- MoCu₂O₄ (P-1, triclinic), temperature: 300: Boltzmann equation in PET-MAD, on a structure that the potential relaxed and DFT didn't coherence fraction κ_C/κ_L at 300 K (MLIP, BTE) 52.00 %, proportion of heat-carrying phonon scattering due to 4-phonon interactions at 300 K (Peierls-Boltzmann equation, machine-learning force field) 15.0 %, phonon mean free path at which the normalized cumulative κ_L reaches 0.5 (BTE with an MLFF, T = 300 K) 2.9 nm, κ_ph(300 K) along a from Boltzmann transport with a machine-learned force field 1.16 W m-1 K-1, bb component of the lattice thermal conductivity tensor at 300 K (BTE with MLIP force constants) 0.72 W m-1 K-1, c-axis phonon thermal conductivity κ_ph at T = 300 K (Boltzmann transport equation, MLFF) 0.94 W m-1 K-1
- PtPd₂Te₂Se (P4₂/mbc, tetragonal), temperature: 300: Boltzmann equation in PET-MAD, on a structure that the potential relaxed and DFT didn't coherence fraction κ_C/κ_L at 300 K (MLIP, BTE) 3.89 %, proportion of heat-carrying phonon scattering due to 4-phonon interactions at 300 K (Peierls-Boltzmann equation, machine-learning force field) 9.8 %, phonon mean free path at which the normalized cumulative κ_L reaches 0.5 (BTE with an MLFF, T = 300 K) 106.8 nm, κ_ph(300 K) along a from Boltzmann transport with a machine-learned force field 5.04 W m-1 K-1, bb component of the lattice thermal conductivity tensor at 300 K (BTE with MLIP force constants) 5.04 W m-1 K-1, c-axis phonon thermal conductivity κ_ph at T = 300 K (Boltzmann transport equation, MLFF) 4.68 W m-1 K-1
- HgZnSeS (R3m), temperature: 300: Boltzmann equation in PET-MAD, on a structure that the potential relaxed and DFT didn't coherence fraction κ_C/κ_L at 300 K (MLIP, BTE) 4.00 %, proportion of heat-carrying phonon scattering due to 4-phonon interactions at 300 K (Peierls-Boltzmann equation, machine-learning force field) 32.0 %, phonon mean free path at which the normalized cumulative κ_L reaches 0.5 (BTE with an MLFF, T = 300 K) 10.9 nm, κ_ph(300 K) along a from Boltzmann transport with a machine-learned force field 2.17 W m-1 K-1, bb component of the lattice thermal conductivity tensor at 300 K (BTE with MLIP force constants) 2.17 W m-1 K-1, c-axis phonon thermal conductivity κ_ph at T = 300 K (Boltzmann transport equation, MLFF) 0.89 W m-1 K-1
- LuNaO₂ (R-3m, rhombohedral), temperature: 300: Boltzmann equation in PET-MAD, on a structure that the potential relaxed and DFT didn't coherence fraction κ_C/κ_L at 300 K (MLIP, BTE) 1.78 %, proportion of heat-carrying phonon scattering due to 4-phonon interactions at 300 K (Peierls-Boltzmann equation, machine-learning force field) 10.1 %, phonon mean free path at which the normalized cumulative κ_L reaches 0.5 (BTE with an MLFF, T = 300 K) 30.5 nm, κ_ph(300 K) along a from Boltzmann transport with a machine-learned force field 11.75 W m-1 K-1, bb component of the lattice thermal conductivity tensor at 300 K (BTE with MLIP force constants) 11.75 W m-1 K-1, c-axis phonon thermal conductivity κ_ph at T = 300 K (Boltzmann transport equation, MLFF) 4.19 W m-1 K-1
- Ga₃SiCN₃ (Pmn2₁, orthorhombic), temperature: 300: Boltzmann equation in PET-MAD, on a structure that the potential relaxed and DFT didn't coherence fraction κ_C/κ_L at 300 K (MLIP, BTE) 0.26 %, proportion of heat-carrying phonon scattering due to 4-phonon interactions at 300 K (Peierls-Boltzmann equation, machine-learning force field) 3.1 %, phonon mean free path at which the normalized cumulative κ_L reaches 0.5 (BTE with an MLFF, T = 300 K) 481.7 nm, κ_ph(300 K) along a from Boltzmann transport with a machine-learned force field 139.05 W m-1 K-1, bb component of the lattice thermal conductivity tensor at 300 K (BTE with MLIP force constants) 90.25 W m-1 K-1, c-axis phonon thermal conductivity κ_ph at T = 300 K (Boltzmann transport equation, MLFF) 107.06 W m-1 K-1
- SnZnAsP (I2₁2₁2₁, orthorhombic), temperature: 300: Boltzmann equation in PET-MAD, on a structure that the potential relaxed and DFT didn't coherence fraction κ_C/κ_L at 300 K (MLIP, BTE) 0.00 %, proportion of heat-carrying phonon scattering due to 4-phonon interactions at 300 K (Peierls-Boltzmann equation, machine-learning force field) 11.0 %, phonon mean free path at which the normalized cumulative κ_L reaches 0.5 (BTE with an MLFF, T = 300 K) 520.9 nm, κ_ph(300 K) along a from Boltzmann transport with a machine-learned force field 22.15 W m-1 K-1, bb component of the lattice thermal conductivity tensor at 300 K (BTE with MLIP force constants) 22.66 W m-1 K-1, c-axis phonon thermal conductivity κ_ph at T = 300 K (Boltzmann transport equation, MLFF) 20.63 W m-1 K-1; vs experiment: SnZnAsP (alloy, I-42d): thermal conductivity 2.3 W/(m K) (300 K, flash thermal diffusivity)
- AuZnRbTe₂ (Pbcm, orthorhombic), temperature: 300: Boltzmann equation in PET-MAD, on a structure that the potential relaxed and DFT didn't coherence fraction κ_C/κ_L at 300 K (MLIP, BTE) 27.99 %, proportion of heat-carrying phonon scattering due to 4-phonon interactions at 300 K (Peierls-Boltzmann equation, machine-learning force field) 21.6 %, phonon mean free path at which the normalized cumulative κ_L reaches 0.5 (BTE with an MLFF, T = 300 K) 5.8 nm, κ_ph(300 K) along a from Boltzmann transport with a machine-learned force field 0.50 W m-1 K-1, bb component of the lattice thermal conductivity tensor at 300 K (BTE with MLIP force constants) 0.21 W m-1 K-1, c-axis phonon thermal conductivity κ_ph at T = 300 K (Boltzmann transport equation, MLFF) 0.44 W m-1 K-1
- CsHfON (Pbca), temperature: 300: Boltzmann equation in PET-MAD, on a structure that the potential relaxed and DFT didn't coherence fraction κ_C/κ_L at 300 K (MLIP, BTE) 57.67 %, proportion of heat-carrying phonon scattering due to 4-phonon interactions at 300 K (Peierls-Boltzmann equation, machine-learning force field) 27.3 %, phonon mean free path at which the normalized cumulative κ_L reaches 0.5 (BTE with an MLFF, T = 300 K) 1.4 nm, κ_ph(300 K) along a from Boltzmann transport with a machine-learned force field 1.10 W m-1 K-1, bb component of the lattice thermal conductivity tensor at 300 K (BTE with MLIP force constants) 0.80 W m-1 K-1, c-axis phonon thermal conductivity κ_ph at T = 300 K (Boltzmann transport equation, MLFF) 0.94 W m-1 K-1
- TiCu₄Se₄ (R3m, rhombohedral), temperature: 300: Boltzmann equation in PET-MAD, on a structure that the potential relaxed and DFT didn't coherence fraction κ_C/κ_L at 300 K (MLIP, BTE) 8.04 %, proportion of heat-carrying phonon scattering due to 4-phonon interactions at 300 K (Peierls-Boltzmann equation, machine-learning force field) 14.6 %, phonon mean free path at which the normalized cumulative κ_L reaches 0.5 (BTE with an MLFF, T = 300 K) 46.2 nm, κ_ph(300 K) along a from Boltzmann transport with a machine-learned force field 1.64 W m-1 K-1, bb component of the lattice thermal conductivity tensor at 300 K (BTE with MLIP force constants) 1.64 W m-1 K-1, c-axis phonon thermal conductivity κ_ph at T = 300 K (Boltzmann transport equation, MLFF) 1.19 W m-1 K-1
- delafossite RhCuO₂, temperature: 300: Boltzmann equation in PET-MAD, on a structure that the potential relaxed and DFT didn't coherence fraction κ_C/κ_L at 300 K (MLIP, BTE) 0.25 %, proportion of heat-carrying phonon scattering due to 4-phonon interactions at 300 K (Peierls-Boltzmann equation, machine-learning force field) 24.4 %, phonon mean free path at which the normalized cumulative κ_L reaches 0.5 (BTE with an MLFF, T = 300 K) 53.7 nm, κ_ph(300 K) along a from Boltzmann transport with a machine-learned force field 45.33 W m-1 K-1, bb component of the lattice thermal conductivity tensor at 300 K (BTE with MLIP force constants) 45.33 W m-1 K-1, c-axis phonon thermal conductivity κ_ph at T = 300 K (Boltzmann transport equation, MLFF) 49.82 W m-1 K-1